DFT results

Within r²SCAN, Rb2PtClF3 [Amm2] is found to have a hole mass (along a) of 0.50 m_e.
Within r2SCAN+rVV10, orthorhombic Ca3Ni [Cmcm] is found to have a volume of 30.1 Å³ per atom.
Within GW (G0W0 from r2SCAN), KLiTe [P4/nmm] is found to have a calculated least direct gap of 4.30 eV, a quasiparticle weight at valence top of 0.79, a quasiparticle weight at conduction bottom of 0.82, a calculated band gap with spin-orbit coupling of 4.05 eV and a calculated least direct gap with spin-orbit coupling of 4.05 eV.
Sr2ZnSi2O7 [P-421m] was studied in r²SCAN, where its highest vibration at Γ, without the longitudinal shift equals 1008 cm⁻¹, its strongest Raman line between 120 and 400 cm⁻¹ equals 314 cm⁻¹, its scattering efficiency of the strongest Raman line between 120 and 400 cm⁻¹ equals 11.9 10⁻⁹ per cm and steradian, its share of the strongest Raman line between 120 and 400 cm⁻¹ in the spectrum's area equals 14 % and its scattering efficiency of all the Raman lines between 120 and 400 cm⁻¹, longitudinal ones aside equals 28.6 10⁻⁹ per cm and steradian. Measurements on it find a highest zone-centre phonon of 1007 cm⁻¹ (powder, FT-IR absorption in KBr discs).
a (211)-oriented A15 Mo3Ga surface [Pm-3n] (terminated by Mo over MoGa) was studied in r²SCAN, where its surface energy equals 2.89 J/m².
YLu3S4Te2 [C2] was studied in HLE17 (remark: doubtful), where its electron effective mass equals 0.75 electron masses.
orthorhombic Y3TaO7 [Cmcm] was studied in r²SCAN, where its formation energy equals -3.71 eV per atom.
Within r2SCAN+rVV10, I41/a NbO2(100)/Pna21 BeSiN2(100) is found to have a work of separation of 1.70 J/m², a shortest distance across of 1.57 Å and an interface dipole of -1.14 eV.
Na on Cd's site in Mg2Cd3TeS4 [I-4m2] was studied in r2SCAN+rVV10, against HSE06's band edges, where its defect's deepest level, from the nearer band edge equals 0.70 eV and its dopant acceptor level above the valence-band top equals 0.70 eV.
orthorhombic Rh3B2 [Fdd2] was studied in r²SCAN, where its elastic constant (C44) equals 169 GPa, its elastic constant (C55) equals 27.7 GPa and its elastic constant (C66) equals 58.9 GPa.
Within r²SCAN, orthorhombic Sc5HfIr6 [Immm] is found to have a mean Bader basin volume (Sc) of 9.5 Å³, a mean Bader basin volume (Hf) of 12.0 Å³ and a mean Bader basin volume (Ir) of 23.6 Å³.
The O(i) defect in monoclinic barium orthotitanate [P21/c] was studied in r2SCAN with HSE06 band edges (remark: further charges may be stable), where its unpaired electrons (charge +2) equals 0.00, its unpaired electrons (charge +1) equals 1, its unpaired electrons (charge 0) equals 0.00 and its unpaired electrons (charge -2) equals 0.00.
Within GGA-PBEsol, hexagonal SrPd2Al [P63/mmc] is found to have a lowest optical phonon at the zone centre (negative if imaginary) of 45.06 cm⁻¹, a resistivity from phonons at 300 K (in the basal plane) of 8.381 μΩ cm, a resistivity from phonons at 300 K (along c) of 21.68 μΩ cm, an electron-phonon coupling constant λ of 0.288 and an electrons' mean free path at 300 K of 11.61 nm.
orthorhombic PrNiSi2 [Cmcm] was studied in r²SCAN, where its elastic constant (C11) equals 186 GPa, its elastic constant (C12) equals 86.2 GPa, its elastic constant (C13) equals 65.9 GPa, its elastic constant (C22) equals 198 GPa, its elastic constant (C23) equals 88.2 GPa and its elastic constant (C33) equals 221 GPa.
Within r²SCAN, Ba4AgSb3O12 [Im-3m] is found to have a rms displacement along one axis at 298 K (Ag) of 0.075 Å, a rms displacement along one axis at 298 K (Ba) of 0.087 Å, a rms displacement along one axis at 298 K (Sb) of 0.059 Å and a rms displacement along one axis at 298 K (O) of 0.112 Å.
The Cl(O) defect in orthorhombic Na2PdO2 [Immm] was studied in r2SCAN with HSE06 band edges (remark: further charges may be stable), where its transition level above valence band (+1/0) equals 1.82 eV and its transition level below conduction band (+1/0) equals 1.29 eV.
Within r²SCAN, tetragonal Sr2Ag4GaSn3 [P-4m2] is found to have an interband ε2 (3 eV) of 9.1 and an interband ε2 (5 eV) of 4.9.
monoclinic Tl3Cr2HfSe6 [C2/m] was studied in r²SCAN, where its states at the Fermi level per eV per atom of its element (Tl 6s) equals 0.025, its states at the Fermi level per eV per atom of its element (Tl 6p) equals 0.37, its states at the Fermi level per eV per atom of its element (Cr 3d) equals 0.32, its states at the Fermi level per eV per atom of its element (Hf 5d) equals 0.087 and its states at the Fermi level per eV per atom of its element (Se 4p) equals 0.046.
tetragonal Pd3AgGa2 [P4/mmm] was studied in r²SCAN, where its colour CIELAB (L*) equals 80, its colour CIELAB (a*) equals 1, its colour CIELAB (b*) equals 9 and its colour CIELAB (C*) equals 9.
monoclinic Sn6SbTe3S2 [C2/m] was studied in r2SCAN+rVV10, where its volume equals 28.4 Å³ per atom.
rhombohedral Ta2WB6 [R-3m] was studied in HSE, where its bulk modulus equals 317 GPa.
Within r²SCAN, Ce2Ni3Os [R-3m] is found to have a formation energy of -0.32 eV per atom.
Within r²SCAN, rhombohedral PtTi3Se6 [R-3] is found to have a nearest neighbours (Ti–Se) of 2.56 Å and a nearest neighbours (Pt–Se) of 2.60 Å.
Within r²SCAN, tetragonal Ti2MnRh3 [P4/mmm] is found to have a shear modulus of 56.4 GPa, a Young's modulus of 154 GPa, a Poisson ratio of 0.36, a density of 8.72 g/cm³, a hydrostatic bulk modulus of 190 GPa and a universal anisotropy index of 2.3.
Within r2SCAN with HSE06 band edges, Tb on Cd's site in BiCdS2Br [C2/m] (site 2c at 0 0 0.5, in the growth that favours it most) (remark: further charges may be stable) is found to have a formation energy with Fermi level at valence band top (charge +1) of -1.60 eV and a formation energy with Fermi level at valence band top (charge 0) of 0.98 eV.
orthorhombic Lu3O2F5 [Pnma] was studied in HSE, where its calculated band gap equals 7.29 eV.
3C-germanium carbide was studied in r²SCAN, where its density equals 5.90 g/cm³, its energy above competing phases equals 368 meV/atom and its cohesive energy equals 5.38 eV/atom.
Within r²SCAN, orthorhombic sodium yttrium orthosilicate [Pnma] is found to have a rms displacement along one axis at 298 K (Na) of 0.105 Å, a rms displacement along one axis at 298 K (Y) of 0.067 Å, a rms displacement along one axis at 298 K (Si) of 0.067 Å and a rms displacement along one axis at 298 K (O) of 0.085 Å.
Y2Zn2Al [Immm] was studied in r²SCAN, where its interband ε2 (0.5 eV) equals 48, its interband ε2 (0.75 eV) equals 48, its interband ε2 (1 eV) equals 39, its interband ε2 (1.25 eV) equals 27, its interband ε2 (1.5 eV) equals 25 and its interband ε2 (2 eV) equals 15.
Within r²SCAN, tetragonal Mn3Co4Ge [I4/mmm] is found to have a largest atomic moment of 3.09 μB, a magnetisation of 1.65 T, a size of the spin polarisation at Fermi level of 91 % and a lead of parallel spins over the best other order of 105 meV per magnetic atom.
Within r²SCAN, trigonal SrPtSbO6 [P312] is found to have a width of hyperbolic range of 0.21 eV and a mean interband ε2 from 800 to 2500 nm of 2.1.
Within r2SCAN+rVV10 with HSE06 band edges, P63/mmc Nd(0001) on P-4m2 InGaP2(100) [zincblende (110)] (remark: this method failed a lab check: a barrier's change between two metals on one substrate; 4f levels left out) is found to have an electron barrier of 0.72 eV and a hole barrier of 1.06 eV.